With r2SCAN meta-GGA, we obtain for Cu7YO12 (No. 204) an E_form of -1.04 eV atom⁻¹. Calculations on SnHgCu2Te3S (No. 8) with r2SCAN+rVV10 yield an E_form of -0.20 eV atom⁻¹. With r2SCAN meta-GGA, we obtain for LaCoNiAs2 (I-4m2) an E_form of -0.83 eV atom⁻¹. With PET-MAD-S 1.6 (machine-learned potential), we obtain for Sr2Te3 (No. 2) an E_form of -1.55 eV atom⁻¹. With r2SCAN meta-GGA, we obtain for CsSi21As3 (No. 65) (NM calculation) an E_form of -0.07 eV atom⁻¹. Calculations on Y5Sn3 (P63/mcm) with BEEF-vdW, with its ensemble's spread yield an E_form of -0.74 eV atom⁻¹. Experimentally, it has a formation enthalpy of -582.4 kJ/mol (calorimetry). With r2SCAN+rVV10, we obtain for SrCaN4 (C2) (remark: doubtful: it includes the strain energy of another functional's geometry) an E_form of -0.73 eV atom⁻¹. With r2SCAN meta-GGA, we obtain for RhNi3Si8 (No. 221) an E_form of -0.41 eV atom⁻¹. With GGA-PBEsol, we obtain for NdScGe (I4/mmm) an E_form of -0.71 eV atom⁻¹. With BLYP, we obtain for alpha-Dy2S3 an E_form of -2.11 eV atom⁻¹. Calculations on SrCrF6 (R-3m) with mBEEF yield an E_form of -3.28 eV atom⁻¹. With r2SCAN meta-GGA, we obtain for Al3GaInAs3Sb2 (No. 21) an E_form of -0.37 eV atom⁻¹.